Calculated properties

With DFT (PBEsol), we obtain for Ti2Ta2GeSi (space group P4mm) a K0 of 184 GPa.
With DFT (r2SCAN), we obtain for intermetallic CaScNi2Al4 (space group Amm2) a K0 of 88 GPa.
With r²SCAN+rVV10, we obtain for rhodium fluoride (RhF4) (space group P2_1/c) a K0 of 38 GPa.
Calculations on tantalum iron aluminum antimonide (Ta2Fe3AlSb) (space group Pnma) with DFT (r2SCAN) yield a K0 of 208 GPa.
Calculations on ZrGe (space group Pnma) with DFT (r2SCAN) yield a K0 of 132 GPa.
Calculations on sodium yttrium sulfide (NaY2S3) (space group P6_3/mmc) with DFT (r2SCAN) yield a K0 of 55 GPa.
With r²SCAN+U, we obtain for orthorhombic CrYO3 a K0 of 207 GPa. Experimentally, it has a bulk modulus of 208 GPa (GdFeO3-type perovskite, isothermal, from high-pressure compression).
Calculations on smithsonite (ZnCO3) (space group R-3c) with vdW-DF3-opt2 yield a K0 of 128 GPa. In the lab, it shows a bulk modulus of 124 GPa (compression equation of state).
Calculations on YTiO3 (space group P-1) with r²SCAN+U yield a K0 of 149 GPa. As measured, YTiO3 (GdFeO3-type perovskite, Pnma) has a bulk modulus of 163 GPa (isothermal, from high-pressure compression).
Calculations on intermetallic Y2Ni2Al (space group C2/c) with DFT (r2SCAN) yield a K0 of 94 GPa.
Calculations on Hg2CdZnSeTe3 (space group Pmm2) with DFT (LDA) yield a K0 of 50 GPa.
With DFT (r2SCAN), we obtain for La3Si4 (space group Immm) a K0 of 78 GPa.